## Sr3CdIrO6 (space group R-3c, rhombohedral)
HSE06 results
calculated minimum vertical gap between the valence and conduction bands: 1.45 eV

## tetragonal perovskite PbVO3
HSE06 results
calculated minimum vertical gap between the valence and conduction bands: 3.33 eV
calculated E_g^SOC: 3.12 eV

## TlNbTeO6 (space group Ima2)
HSE06 results
calculated minimum vertical gap between the valence and conduction bands: 4.40 eV
calculated E_g^SOC: 4.14 eV
calculated lowest direct energy gap with spin–orbit effects: 4.40 eV

## Ca3Lu4O9 (space group R3, rhombohedral)
HSE06 results
calculated minimum vertical gap between the valence and conduction bands: 5.38 eV

## Ca2AgTeO6 (space group P1, triclinic)
r2SCAN results
calculated minimum vertical gap between the valence and conduction bands: 0.84 eV
calculated E_g^SOC: 0.73 eV

## C15H14N4O4 (space group P-1)
r2SCAN+rVV10 results
calculated minimum vertical gap between the valence and conduction bands: 1.88 eV

## Na3Hg2RhO6 (space group C2/m)
HSE06 results
calculated minimum vertical gap between the valence and conduction bands: 0.94 eV

## HfTi3O8 (space group P2/c, monoclinic)
HSE06 results
calculated minimum vertical gap between the valence and conduction bands: 4.60 eV
calculated E_g^SOC: 4.48 eV
mass per unit volume: 5.85 g/cm3
formation energy ΔE_cp relative to the most competing phases: 40 meV per atom

## LiO3 (space group Imm2)
HSE06 results
calculated minimum vertical gap between the valence and conduction bands: 3.36 eV

## PbHgI2 (space group R3m)
HSE06 results
calculated minimum vertical gap between the valence and conduction bands: 2.32 eV
calculated E_g^SOC: 1.57 eV
calculated lowest direct energy gap with spin–orbit effects: 1.57 eV

## Li2GeO3 (space group C2/m)
HSE06 results
calculated minimum vertical gap between the valence and conduction bands: 6.62 eV
calculated E_g^SOC: 6.42 eV
measured: Li2GeO3 (Cmc21): optical gap = 6.0 eV

## Cs2WBr4Cl2 (space group C2/m, monoclinic)
HSE06 results
calculated minimum vertical gap between the valence and conduction bands: 1.33 eV